Calculations on Ni2Rh in P21/m with r2SCAN yield a V/N of 11.8 Å^3/atom.

Calculations on TaAlB4 in Immm with r2SCAN yield a V/N of 8.8 Å^3/atom.

Calculations on BaYMg4 in F-43m with r2SCAN yield a V/N of 29.4 Å^3/atom.

With PBEsol, we obtain for Co3CuAl2 in P3m1 (at 6 GPa) a V/N of 11.3 Å^3/atom.

With r2SCAN+rVV10, we obtain for Ta2NbTe4Se2 in P3m1 a V/N of 26.6 Å^3/atom.

Calculations on PdRu in P-3m1 (4 + 4 superlattice) with N12 yield a V/N of 14.1 Å^3/atom.

Calculations on CsLiYI5 in C2/c with r2SCAN+rVV10 yield a V/N of 43.9 Å^3/atom.

Calculations on BaSrZnAl in R3m with r2SCAN+rVV10 yield a V/N of 37.4 Å^3/atom.

With r2SCAN, we obtain for TiTaMo in Cm a V/N of 16.7 Å^3/atom.

Calculations on EuNiSi2 in Cmcm with r2SCAN (remark: not the ground state) yield a V/N of 17.2 Å^3/atom.

With HSE12, we obtain for MnIn in P6/mmm a V/N of 23.2 Å^3/atom.

With r2SCAN+rVV10, we obtain for Sr2CaMgSe4 in P2/m a V/N of 26.6 Å^3/atom.

With BEEF-vdW, we obtain for HfS in I41md (-1% (001) biaxial strain) a V/N of 17.0 Å^3/atom.

Calculations on Ba2FePbO6 in Fm-3m (external pressure of 9 GPa) with PET-OMat-S (machine-learned potential) (remark: not the ground state) yield a V/N of 13.6 Å^3/atom.

Calculations on Sr2Pt3CuSi4 in P-4m2 with r2SCAN yield a V/N of 18.1 Å^3/atom.

Calculations on Y2ScRu5B2 in P4/mbm with r2SCAN yield a V/N of 14.7 Å^3/atom.

With PBEsol, we obtain for KYSe2 in R-3m a V/N of 28.1 Å^3/atom.

As measured, AgZnF3 (Pm-3m) has a volume of 11.77 Å³/atom (diffraction). Calculations on AgZnF3 in R-3c with r2SCAN yield a V/N of 12.4 Å^3/atom.

With PBEsol, we obtain for CaIrN in P42/mmc a V/N of 15.5 Å^3/atom.

Calculations on Zn8Be7PtS16 in P1 with r2SCAN yield a V/N of 17.3 Å^3/atom.

Calculations on epsilon1-Cu3Ge (+1% (001) biaxial strain) with PET-MAD-S 1.6 (machine-learned potential) yield a V/N of 12.4 Å^3/atom.

Calculations on MgScAu2Si2 in P-6m2 with PBEsol yield a V/N of 17.2 Å^3/atom.

As measured, unstrained SnO2 (P42/mnm) has a volume of 11.91 Å³/atom (diffraction). With r2SCAN, we obtain for alpha-PbO2-type SnO2 in Pbcn (-1.5% (100) biaxial strain) a V/N of 11.8 Å^3/atom.

With MS2, we obtain for Ni2Si3 in P63/mmc a V/N of 12.7 Å^3/atom.

Calculations on Zr4Ru in I4/m with optPBE-vdW yield a V/N of 20.8 Å^3/atom.

With r2SCAN, we obtain for Na3AgF6 in P21/c a V/N of 13.1 Å^3/atom.

Experimentally, NiAl (Pm-3m) has a volume of 11.96 Å³/atom (diffraction). Calculations on β-NiAl with PBE+D3 yield a V/N of 11.7 Å^3/atom.

With PET-OMAD-S (machine-learned potential), we obtain for ordered Ga0.875Al0.125P in R3m a V/N of 20.2 Å^3/atom.

With r2SCAN+rVV10, we obtain for Sm4(HO2)(SeO4)4(OH)3 in P1 a V/N of 13.3 Å^3/atom.

Calculations on BaGe3O4 in P-62c with PBEsol yield a V/N of 16.5 Å^3/atom.

Calculations on Cd3Hg2Se5 in R3m (+1% biaxial strain in the (10-10) plane) with PBEsol yield a V/N of 28.7 Å^3/atom.

With PBEsol, we obtain for Cs2CaMgSb2 in P-4m2 a V/N of 38.5 Å^3/atom.